crystal & space group & case & method & result & lab value \\
\hline
As₂BaCrO₈ & C2/m & - & r2SCAN+U & heat capacity at 50 K and constant volume 42 J/(mol K); heat capacity at 100 K and constant volume 97 J/(mol K); heat capacity at 200 K and constant volume 174 J/(mol K); heat capacity at 298 K and constant volume 217 J/(mol K); heat capacity at 600 K and constant volume 271 J/(mol K); heat capacity at 1000 K and constant volume 288 J/(mol K) & - \\
Cu₃Ni₄Rh & P2/c & - & r2SCAN meta-GGA & convex hull distance ΔE_hull 55 meV atom⁻¹; E_coh per atom 4.41 eV/atom; density of states at the Fermi energy 0.84 per eV per atom; unrenormalised electronic heat capacity coefficient 15.92 mJ/(mol K²); mass density 9.66 g/cc & - \\
Ga₅La₂Pt₄ & Fmmm & - & r2SCAN meta-GGA & convex hull distance ΔE_hull 83 meV atom⁻¹; E_coh per atom 5.01 eV/atom; density of states at the Fermi energy 0.31 per eV per atom; unrenormalised electronic heat capacity coefficient 8.0 mJ/(mol K²); mass density 10.96 g/cc; formation energy with SOC -0.917 eV/atom & - \\
GeSi₃ & P2/m & - & PET-OMAD-S (machine-learned potential) & softest optical mode frequency at q = 0 (negative if unstable) 74.70 cm^-1; average linear CTE at 300 K 3.237 10⁻⁶/K; heat-capacity-weighted average of the mode Grüneisen parameters at 300 K 0.476; isobaric heat capacity at 300 K 83.68 J/(mol K); third-law entropy at 298.15 K 91.20 J/(mol K) & - \\
Al₅CoW & P4/mmm & - & PBEsol+DMFT & electronic specific heat coefficient Cel/T 12.817 mJ/(mol K²) & - \\
NSc₂Ti & Immm & on the lattice of Sc2ZrN & PBEsol+DMFT & electronic specific heat coefficient Cel/T 10.016 mJ/(mol K²) & - \\
CuLiO₂ & Fd3̄m & - & harmonic phonons (r2SCAN+U+rVV10, with PBEsol+U's Born charges) & vibrational entropy at 298 K (r2SCAN+U) 62.0 J/(mol K); r2SCAN+U harmonic constant-volume heat capacity at 298 K 76.4 J/(mol K); lowest phonon frequency at cell-doubling wave vectors (r2SCAN+U, negative if imaginary) 113 cm^-1; ω_upper/ω_lower of the lowest-lying phonon gap (r2SCAN+U, 1 if none) 1; r2SCAN+U wavenumber of the highest optical mode at Γ excluding the non-analytical term 547 cm^-1; largest imaginary phonon frequency (r2SCAN+U, reported as negative, 0 if none) 0 cm^-1 & - \\
AuCl₆CsGe₂ & Pa3̄ & - & a learned potential, harmonic, at constant volume, without any electrons' part, on a structure that the potential relaxed and DFT didn't & lattice specific heat Cv at 298 K (harmonic phonons, ML potential) 233 J/(mol K) & - \\
zincochromite (zinc chromite) (ZnCr2O4) & - & - & r2SCAN+U & vib. entropy (50 K) 3.5 J/(mol K); vib. entropy (100 K) 18.9 J/(mol K); vib. entropy (200 K) 63.0 J/(mol K); vib. entropy (298 K) 106.4 J/(mol K); vib. entropy (600 K) 208.6 J/(mol K); vib. entropy (1000 K) 292.6 J/(mol K) & standard entropy 128.6 J/(mol K) (298.15 K, adiabatic calorimetry) \\
Ba2CaYSe4 & P2/m & - & r2SCAN+rVV10 & convex hull distance ΔE_hull 24 meV atom⁻¹; E_coh per atom 5.00 eV/atom; density of states at the Fermi energy 0.25 per eV per atom; unrenormalised electronic heat capacity coefficient 4.64 mJ/(mol K²); mass density 5.07 g/cc & - \\
Cr₃Si₃V₂ & Ibam & - & r2SCAN meta-GGA & convex hull distance ΔE_hull 15 meV atom⁻¹; E_coh per atom 4.60 eV/atom; density of states at the Fermi energy 0.58 per eV per atom; unrenormalised electronic heat capacity coefficient 10.88 mJ/(mol K²); mass density 5.59 g/cc & - \\
Cs₂IrO₆Sr & Fm3̄m & - & r2SCAN meta-GGA & convex hull distance ΔE_hull 41 meV atom⁻¹; E_coh per atom 4.26 eV/atom; density of states at the Fermi energy 0.46 per eV per atom; unrenormalised electronic heat capacity coefficient 10.8 mJ/(mol K²); mass density 6.33 g/cc; formation energy with SOC -1.536 eV/atom & - \\
AgAu₃Ca & Cmcm & - & r2SCAN meta-GGA & convex hull distance ΔE_hull 66 meV atom⁻¹; E_coh per atom 3.48 eV/atom; density of states at the Fermi energy 0.27 per eV per atom; unrenormalised electronic heat capacity coefficient 3.20 mJ/(mol K²); mass density 11.71 g/cc; formation energy with SOC -0.432 eV/atom & - \\
Sc2As & P4/nmm & - & r2SCAN meta-GGA & convex hull distance ΔE_hull 2 meV atom⁻¹; E_coh per atom 4.75 eV/atom; density of states at the Fermi energy 0.59 per eV per atom; unrenormalised electronic heat capacity coefficient 4.17 mJ/(mol K²); mass density 4.59 g/cc & - \\
BS₃Tl₃ & P2₁/m & - & r2SCAN meta-GGA & vib. entropy (50 K) 91.0 J/(mol K); vib. entropy (100 K) 164.5 J/(mol K); vib. entropy (200 K) 256.2 J/(mol K); vib. entropy (298 K) 315.7 J/(mol K); vib. entropy (600 K) 429.1 J/(mol K); vib. entropy (1000 K) 515.9 J/(mol K) & - \\
ZrTi4VN6 & R3 & - & PBEsol+DMFT & electronic specific heat coefficient Cel/T 13.61 mJ/(mol K²) & - \\
Mg₆Pd₂Sn & Immm & - & r2SCAN meta-GGA & convex hull distance ΔE_hull 58 meV atom⁻¹; E_coh per atom 2.79 eV/atom; density of states at the Fermi energy 0.37 per eV per atom; unrenormalised electronic heat capacity coefficient 7.83 mJ/(mol K²); mass density 4.32 g/cc; formation energy with SOC -0.379 eV/atom & - \\
As₆Hf₂ScSr₃ & C2/m & - & r2SCAN+rVV10 & convex hull distance ΔE_hull 27 meV atom⁻¹; E_coh per atom 4.83 eV/atom; density of states at the Fermi energy 0.22 per eV per atom; unrenormalised electronic heat capacity coefficient 6.4 mJ/(mol K²); mass density 6.27 g/cc; formation energy with SOC -1.351 eV/atom & - \\
YPO4 & P21/c & - & r2SCAN meta-GGA & vib. entropy (50 K) 4.8 J/(mol K); vib. entropy (100 K) 22.2 J/(mol K); vib. entropy (200 K) 62.4 J/(mol K); vib. entropy (298 K) 97.8 J/(mol K); vib. entropy (600 K) 178.2 J/(mol K); vib. entropy (1000 K) 247.8 J/(mol K) & YPO4 (I41/amd): standard entropy 93.84 J/(mol K) (298.15 K, experimental value quoted from Gavrichev et al. 2010) \\
HfMnTe₄ & P2/m & - & r2SCAN+rVV10 & convex hull distance ΔE_hull 50 meV atom⁻¹; E_coh per atom 4.01 eV/atom; density of states at the Fermi energy 0.44 per eV per atom; unrenormalised electronic heat capacity coefficient 6.30 mJ/(mol K²); mass density 7.12 g/cc; formation energy with SOC -0.649 eV/atom & - \\
Ru5Al2 & R-3m & on the lattice of Fe5Al2 & PBEsol+DMFT & electronic specific heat coefficient Cel/T 33.432 mJ/(mol K²) & - \\
Nb2RhAl3 & P63/mmc & (10-10) surface, 9.0 Å film & PBEsol+DMFT & electronic specific heat coefficient Cel/T 9.750 mJ/(mol K²) & - \\
CoSn₂ (cobalt distannide) & Fm3̄m & - & DFT (PBEsol) & average linear CTE at 300 K 13.07 10⁻⁶/K; heat-capacity-weighted average of the mode Grüneisen parameters at 300 K 1.998; isobaric heat capacity at 300 K 74.67 J/(mol K); third-law entropy at 298.15 K 111.63 J/(mol K) & - \\
Fe₃Ir & Pmmn & - & PBEsol+DMFT & electronic specific heat coefficient Cel/T 18.576 mJ/(mol K²) & - \\